First-principles data

Task: estimate the revTPSS result for alpha-aluminium oxide.
Answer: polycrystalline shear modulus G 155 GPa, tensile modulus (isotropic) 383 GPa, aggregate Poisson's ratio 0.237, elastic stiffness constant C11 470 GPa, elastic stiffness constant C12 156 GPa and elastic stiffness constant C13 116 GPa
When it is measured, the shear modulus is 163 GPa (corundum, polycrystal, 298 K), the Young's modulus is 390 GPa (α, ceramic), the Poisson's ratio is 0.22 (α), the C11 is 491.1 GPa (sapphire, single crystal, 298 K, pulse-echo and cw resonance), the C12 is 164 GPa (corundum, single crystal, 293 K, ultrasonic) and the C13 is 117 GPa (corundum, single crystal, 298 K).

Q: What does GGA-PBEsol give for rocksalt potassium iodide?
A: The polycrystalline shear modulus G is 6.14 GPa, the tensile modulus (isotropic) is 15.8 GPa, the aggregate Poisson's ratio is 0.285, the elastic stiffness constant C11 is 29.7 GPa, the elastic stiffness constant C12 is 3.5 GPa and the elastic stiffness constant C13 is 3.5 GPa.
When it is measured, the shear modulus is 5.96 GPa, the Young's modulus is 14 GPa, the Poisson's ratio is 0.29 (NaCl structure, polycrystal, 298 K, Voigt-Reuss-Hill average of single-crystal constants, from single-crystal elastic constants), the C11 is 27.1 GPa (ultrasonic pulse technique) and the C12 is 4.3 GPa (cubic, single crystal, 298 K).

Task: estimate the r²SCAN+D4 result for cubic lutetium(III) oxide.
Answer: polycrystalline shear modulus G 75.2 GPa, tensile modulus (isotropic) 196 GPa, aggregate Poisson's ratio 0.303, elastic stiffness constant C11 250 GPa, elastic stiffness constant C12 123 GPa and elastic stiffness constant C13 123 GPa
When it is measured, the shear modulus is 69.31 GPa (Mn2O3 type, polycrystal, 293 K, 96% dense, resonance), the Young's modulus is 204 GPa (powder, sonic resonance) and the Poisson's ratio is 0.287 (293 K).

Q: What does revPBE+D3 give for GdAlO3 perovskite in Pnma?
A: The polycrystalline shear modulus G is 116 GPa, the tensile modulus (isotropic) is 288 GPa, the aggregate Poisson's ratio is 0.247, the elastic stiffness constant C11 is 288 GPa, the elastic stiffness constant C12 is 115 GPa and the elastic stiffness constant C13 is 116 GPa.
Experiment gives it a shear modulus of 120 GPa (perovskite, isotropic aggregate value).